compound & symmetry & case & theory & remark & result & expt. \\
\hline
Rb2Rh2USe6 & C2/m & - & r2SCAN+rVV10 & - & effective mass of holes in the b direction 28 m_e; hole eff. mass (18° from [101]) 40 m_e & - \\
EuAg4In8 & I4/mmm, no. 139 & - & r2SCAN meta-GGA & - & elastic shear modulus 19.1 GPa; Young modulus 51.9 GPa; Poisson's ratio 0.36; ρ_calc 8.44 g/cm3; bulk modulus B 59.8 GPa; A^U 0.11 & - \\
TaC(100) grown on TiAlN2(001) [rock salt (100)] & - & - & r2SCAN+rVV10 & - & work of separation 2.03 J/m²; d_min (film–substrate) 2.11 Å; contact potential difference 2.17 eV & - \\
Mg6RhBi2 & P-62m, no. 189 & - & r2SCAN meta-GGA & - & average Bader charge of Mg 1.47 e; average Bader charge of Rh -4.31 e; average Bader charge of Bi -2.27 e & - \\
Cs2LiCo(CN)6 & Fm-3m & - & r2SCAN meta-GGA & has imaginary modes; without LO-TO splitting & highest-frequency Γ mode without LO–TO splitting 2223 1/cm & - \\
CaVMoO6 & Cc, no. 9 & - & r2SCAN+U & - & effective valence band density of states (300 K) 1.1e+21 cm⁻³; valence-band separation E_v1 − E_v2 within the VBM spin channel 0.00 eV; energy distance to the opposite-spin VBM 1.93 eV & - \\
NiFe(PO4)2 & R3 & (01-12) surface, ending in 2 Ni over O & r2SCAN meta-GGA & - & electron work function 7.14 eV & - \\
UTiNb2O10 & Fddd, no. 70 & - & r2SCAN meta-GGA & - & E_above_hull 0.0 meV atom⁻¹; cohesive energy of the solid 6.77 eV per atom; ρ_calc 5.50 g/cm3; ΔH_f (incl. SOC) -3.101 eV per atom & - \\
SrNiIn4 & Cmcm, no. 63 & - & r2SCAN meta-GGA & - & ħω_p 4.9 eV; r.m.s. band velocity at the Fermi level 0.77 ×10⁶ m/s; N(E_F) for both spins 0.37 per eV per atom; λ_ep 0.35; electron-phonon coupling parameter for transport 0.35; λ_tr-weighted median phonon energy 9.8 meV & - \\
Sr3SnTe4 & P4/mmm & electrons & r2SCAN + spin-orbit coupling & The undoped crystal's own electrons and holes change the coefficient by 10 μV/K or more up to 10¹⁸ per cm³ at 900 K, and the second set's often at heavier doping and lower temperature too. Those values hang on the gap, and on giving electrons and holes the same relaxation time. r2SCAN usually makes a gap too narrow. HSE06 gives these bands a gap of 1.06 eV & Seebeck coefficient (1e+18 cm⁻³ doping, 900 K) -507 μV K⁻¹; Seebeck coefficient (1e+19 cm⁻³ doping, 900 K) -394 μV K⁻¹; Seebeck coefficient (1e+20 cm⁻³ doping, 900 K) -220 μV K⁻¹; Seebeck coefficient (1e+21 cm⁻³ doping, 900 K) -91 μV K⁻¹ & - \\
BaSrNi4Si2 & P-6m2, no. 187 & - & r2SCAN meta-GGA & - & principal EFG component V_zz at the Ba site -25.6 ×10²¹ V/m²; η_Q(Ba) 0.00; magnitude of C_Q(Ba) 146 MHz; position of the highest-frequency peak in the barium NQR spectrum 73.1 MHz; principal EFG component V_zz at the Sr site -10.2 ×10²¹ V/m²; η_Q(Sr) 0.00 & - \\
tantalum triselenide & P21/m, no. 11 & - & r2SCAN+rVV10 & - & Drude plasma frequency 4.86 eV; r.m.s. Fermi speed 9.09 ×10⁵ m/s; ρ_0λ product 21.1 ×10⁻¹⁶ Ω m²; ħω_p,min 1.18 eV; largest principal plasma frequency 7.67 eV; ρλ product along the best axis 10.1 ×10⁻¹⁶ Ω m² & - \\
HgSb2 & P-3m1 & (0001) surface & r2SCAN+D4 & - & surface formation energy 0.13 J/m² & - \\
MgRh2Ir & Imm2 & - & r2SCAN meta-GGA & - & principal EFG component V_zz at the Mg site 1.54 ×10²¹ V/m²; η_Q(Mg) 0.11; magnitude of C_Q(Mg) 7.40 MHz; position of the highest-frequency peak in the magnesium NQR spectrum 2.22 MHz; principal EFG component V_zz at the Rh site 2.12 ×10²¹ V/m² & - \\
C14H28Cu2O20(010) surface & P-1, no. 2 & HO (out of H2O) termination above H (out of H2O) and H & r2SCAN+rVV10 & - & shift of the outer H atoms toward the vacuum, relative to the slab midplane 0.34 Å; shift of the outer O atoms toward the vacuum, relative to the slab midplane -0.40 Å & - \\
R-3c LaCuO3(01-12) on I-4 ZnGa2Se4(100) & - & - & r2SCAN+rVV10 & - & d_min (film–substrate) 1.80 Å; interface dipole 0.59 eV & - \\
CaMnFe4O8 & R3m, no. 160 & - & r2SCAN+U & - & bulk modulus B 158 GPa & - \\
ditantalum pentoxide & Pbam, no. 55 & - & r2SCAN meta-GGA & - & principal EFG component V_zz at the Ta site 28.7 ×10²¹ V/m²; η_Q(Ta) 0.10; magnitude of C_Q(Ta) 2202 MHz; position of the highest-frequency peak in the tantalum NQR spectrum 471 MHz & - \\
MoRhIr6 & P-6m2, no. 187 & - & r2SCAN meta-GGA & - & DOS at the Fermi level (SOC included) 0.95 per eV per atom & - \\
ScAlN2 & P3m1 & +2% biaxial strain in the (11-20) plane, other dimensions held & r2SCAN meta-GGA & - & mean NN distance 1.960 Å; minimum first-shell distance around Al 1.895 Å; longest Al bond length in the first coordination shell 2.022 Å & - \\
L21 Ti2FeAl & - & - & GGA-PBEsol & - & total magnetic moment per atom 0.00 Bohr magnetons per atom & - \\
Tl2SbI5 & C2/m & - & r2SCAN+rVV10 & - & shortest Sb–I bond length 3.00 Å; shortest Tl–I bond length 3.44 Å & - \\
scandium monoselenide & P63/mmc, no. 194 & - & vdW-DF-C09 & - & cell volume per atom 20.1 Å^3/atom & ScSe (Fm-3m): volume = 20.09 Å³/atom (diffraction) \\
Sr2CaBr6 & P42/mnm, no. 136 & - & HSE06 hybrid DFT & - & calculated bandgap energy 5.69 eV & - \\